First-principles data

Zr3RuN (Cmcm)
functional: r2SCAN
volume: 17 Å³/atom

C3H4I2O2 (P21/c)
functional: r2SCAN+D3(BJ)
volume: 16 Å³/atom
experiment: volume 16.35 Å³/atom (130 K, diffraction)

B1 burnt lime
functional: vdW-DF3-opt2
volume: 14 Å³/atom
experiment: volume 13.91 Å³/atom (diffraction)

niobium diarsenide (C2/m), -1% biaxial strain parallel to (100)
functional: SevenNet-l3i5+D3(BJ) (machine-learned potential)
volume: 18 Å³/atom
experiment: unstrained NbAs2 (C2/m): volume 18.01 Å³/atom (295 K, diffraction)

double perovskite strontium yttrium tantalate
functional: r2SCAN
volume: 14 Å³/atom
experiment: volume 14.04 Å³/atom (293 K, diffraction)

SnCoY (Pnma)
functional: r2SCAN
volume: 21 Å³/atom

In₄NiCa (Cmcm)
functional: PBEsol
volume: 22 Å³/atom
experiment: volume 22.13 Å³/atom (diffraction)

Na2LiNpI6 (R3)
functional: r2SCAN+rVV10
volume: 37 Å³/atom